First-principles data

According to PBE, Cs2In2Br3F3 [R3m] (+1.2% biaxial strain in the (0001) plane) has a hole effective mass m<sub>h</sub>* harmonically averaged over directions of 1.277 m_0. At the r2SCAN level, cristobalite-type boron arsenate [I-4] (3 GPa) shows an average volume per atom of 11 Å³ per atom. In experiments on BAsO4 (I-4) at ambient pressure, the volume is 11.26 Å³/atom (diffraction). According to r2SCAN+rVV10, averaged at 300 K, Pb3SnSe3I2 [R3m] has an average effective mass of holes of 0.25 m_0. At the PBE+D3(BJ) level, 2H-tin(IV) sulfide [P-3m1] ((0001) biaxial strain, ε = +0.5%) shows a C<sub>33</sub> of 29.28 GPa, a C<sub>44</sub> of 11.67 GPa, a strain energy of 0.463 meV atom⁻¹, a mean biaxial stress (tension positive) of 0.698 GPa and a Poisson's ratio (Voigt–Reuss–Hill average) of 0.231. As measured, unstrained SnS2 (2H (also labelled 1T), trigonal berndtite, P-3m1) has a C33 of 39 GPa (single crystal, 295 K, rho*v_L^2 from time-domain Brillouin scattering velocity). According to PBEsol, NbSiAs [P4/nmm] has an a-axis length of 3.474 angstrom, a unit-cell parameter c of 7.878 angstrom, a density of 6.841 g/cm³, a mean nearest-neighbour distance of 2.594 angstrom, a shortest As nearest-neighbour distance of 2.673 angstrom and a maximum first-shell bond length around arsenic of 3.025 angstrom. In experiments on it, a = 3.491, c = 7.899 Å (diffraction). According to VASP (PBEsol with hybrid band edges), 500 °C-annealed GaAs with a GaP content of 50% and magnesium doping of 10^18.5 cm⁻³ (growth conditions: 1000 °C, anion share 0.85, 10^−2 bar hydrogen) has a log₁₀(p/cm⁻³) of 18.46, a log₁₀ of the solubility C<sub>sol</sub> in cm⁻³ of 18.79 and a supersaturation of the dopant of -0.144 eV. According to PBEsol, Al3 Ba2 H3 Si3 Sr1 [R3] has a conduction-band effective mass of 0.27 m_0. At the r2SCAN level, Li2 Mn1 O1 S1 [Imma] shows a density of 3.16 g/cm³, a ΔE vs. competing phases of 20 meV atom⁻¹ and an energy of cohesion of 4.09 eV per atom.